Simulation summary

TaNb14W (Cmmm) / r²SCAN / hyperbolic window width: 0.00 eV / mean ε2 over 800–2500 nm (interband only, no Drude term): 13
VMnFeGa (F-43m), double counting: fixed, kelvin: 600 / PBEsol+DMFT at 600 K with a fixed double counting, paramagnetic / DMFT spectral gap in the paramagnetic state: 0.0 eV / mass renormalisation factor within DMFT: 2.10 / γ per formula unit (DMFT): 31.2 mJ/(mol K²) / largest persistent on-site moment along one axis in the paramagnetic DMFT solution: 1.30 Bohr magnetons / largest instantaneous local magnetic moment along one axis from DMFT: 2.39 Bohr magnetons
Mg2CdTe3 (Cc) / r2SCAN+rVV10 / nearest-neighbour bond length d(Mg–Te): 2.78 Å / nearest-neighbour bond length d(Cd–Te): 2.83 Å
SrTe3O8 (P42/m), H interstitial, defect formation energy minimized over growth conditions / r2SCAN with HSE06 band edges (remark: further charges may be stable) / formation energy in the +1 charge state with the Fermi level at the valence band maximum: -1.30 eV / formation energy in the -1 charge state with the Fermi level at the valence band maximum: 3.93 eV
SrZnOTe (P63mc), +1.5% biaxial strain in the (10-10) plane / r²SCAN (remark: without LO-TO splitting) / highest-frequency Γ mode without LO–TO splitting: 576 cm-1
RbCuCl3 (C2/c) / r2SCAN shifted to the HSE06 gap / refractive index n at 44° from [100] (λ = 589 nm): 1.76 / real part of the refractive index at 589 nm with the electric field 8° off the b axis: 1.85 / n at 589 nm along the indicatrix axis 43° from the crystallographic c axis: 1.94
Hf2TaSe6 (P-31m) / r2SCAN+D4 / formation energy per atom: -1.30 eV/atom
LaY3O6 (Ia-3), neutral Y vacancy defect, yttrium-rich environment / r²SCAN / unrelaxed formation energy E_f: 15.60 eV / Δμ_tot: 1 Bohr magnetons
Y4Pt2Ag (R-3m) / r²SCAN / bulk modulus B_0: 86 GPa
Sr2AgCuSe2F2 (P-4m2), electrons / r2SCAN with spin–orbit coupling / thermopower at 900 K for a doping level of 1e+18 cm⁻³: -488 uV/K / thermopower at 900 K for a doping level of 1e+19 cm⁻³: -294 uV/K / thermopower at 900 K for a doping level of 1e+20 cm⁻³: -124 uV/K
ilmenite NiTiO3 (R-3) / HSE06 / magnetization M: 0.00 Bohr magnetons per atom [observed: saturation moment per atom 0.446 μB (in a saturating field, 1.5 K, pulsed-field magnetisation)]
SrUO4 (Pbcm), at 300 K / r²SCAN / lattice thermal conductivity κ_L: 2.1 W/mK / lattice thermal conductivity κ_pure of isotopically pure material: 2.1 W/mK / polycrystalline lattice thermal conductivity (100 nm grain size): 1.9 W/mK / thermal diffusivity due to phonons: 0.92 mm²/s / C_V/V: 2.29 MJ/(m³ K) / anharmonic phonon linewidth as a percentage of phonon frequency (weighted by heat capacity): 4.1
amorphous Si oxynitride with 37% N / r2SCAN+rVV10 (remark: a learned potential made the glass) / isochoric specific heat capacity from harmonic phonons at 100 K: 0.212 J g⁻¹ K⁻¹ / isochoric specific heat capacity from harmonic phonons at 150 K: 0.364 J g⁻¹ K⁻¹ / isochoric specific heat capacity from harmonic phonons at 200 K: 0.498 J g⁻¹ K⁻¹ / isochoric specific heat capacity from harmonic phonons at 250 K: 0.615 J g⁻¹ K⁻¹ / isochoric specific heat capacity from harmonic phonons at 300 K: 0.713 J g⁻¹ K⁻¹ / isochoric specific heat capacity from harmonic phonons at 400 K: 0.864 J g⁻¹ K⁻¹
Sr4Pt2Bi5 (P2/m) / r2SCAN+rVV10 / ε_1 at 633 nm: -1.7 / imaginary part of the relative permittivity at 633 nm: 12
Ti6BN3 (P21/m) / r²SCAN / V_zz(B): 0.27 ×10²¹ V/m² / η_Q(B): 0.84 / magnitude of the B quadrupole coupling constant: 0.262 MHz / highest nuclear quadrupole resonance frequency of boron: 0.145 MHz
Ti2V2Co (I4/mmm) / r²SCAN / volume-specific absorption cross-section σ_abs/V of a small sphere in H₂O (400–700 nm): 12 μm²/μm³ / volume-specific absorption cross-section σ_abs/V of a small sphere in H₂O (700–1350 nm): 4.3 μm²/μm³
ordered Ba0.5Sr0.25Ca0.25S (P2/m), ε = +2.25% along [100], all other strain components zero / r²SCAN / lowest optical-branch frequency at the BZ center (negative for an imaginary mode): 67.62 cm-1
Dy6TeO12 (R-3) / r2SCAN shifted to the HSE06 gap (remark: 4f levels left out) / photon energy at which the direct absorption coefficient reaches 1 μm⁻¹: 4.76 eV / calculated blueshift of the absorption onset from the bandgap: 0.18 eV / photon energy at which the direct absorption coefficient reaches 10 μm⁻¹: 6.00 eV / direct absorption coefficient at 589 nm: 0.00 per μm / ideal solar cell efficiency η (thickness L = 0.5 μm, direct absorption): 0.0 %
Cr2Ru (Fd-3m) / HSE06 / cell volume per atom: 11.8 Å^3/atom
BaAg2SiTe3Se (P1), free carriers (electrons) / HSE06 with spin–orbit coupling / (S²σ/τ)_max at T = 300 K: 3.0 ×10¹⁰ W/(m K² s) / (S²σ/τ)_max at T = 600 K: 10 ×10¹⁰ W/(m K² s) / (S²σ/τ)_max at T = 900 K: 19 ×10¹⁰ W/(m K² s)
Ca3P3N7 (P2/c) / r²SCAN / effective mass of electrons at an angle of 11° to the normal of the ab plane: 0.94 m_0 / conduction-band effective mass at 11° from the a axis: 1.9 m_0 / m_e*[010]: 2.0 m_0
ScGe2BiTe5 (P3m1) / GW (G0W0 from PBEsol) / calculated energy gap: 0.90 eV
V3Mo3Si2 (R32) / a learned potential, harmonic, on a structure that the potential relaxed and DFT didn't / wavenumber of the lowest-lying q = 0 optical phonon computed with an ML potential (negative for an unstable mode): 189 cm-1 / maximum phonon frequency at Γ from a machine-learned interatomic potential (no NAC): 354 cm-1 / lowest cell-doubling zone-boundary phonon frequency (MLIP, imaginary modes shown as negative): 128 cm-1 / MLIP minimum phonon frequency ω_min (negative if imaginary, otherwise 0): 0 cm-1 / upper limit of the phonon spectrum predicted by an ML potential: 371 cm-1 / mean phonon frequency ⟨ω⟩ (MLIP): 252 cm-1
Sr2NiCuP2 (P-6m2) / r²SCAN / formation energy per atom: -0.95 eV/atom